Measurements on unstrained WC (P-6m2) find a volume of 10.38 Å³/atom (300 K, diffraction). At the MACE-MPA-0 (machine-learned potential) level, δ-WC (-2.4% [0001] uniaxial strain) shows a volume of 10.1 Å³ per atom.
In experiments on Li2Se (Fm-3m), the volume is 18.05 Å³/atom (diffraction). According to r2SCAN+SOC, antifluorite Li2Se has a volume of 17.9 Å³ per atom.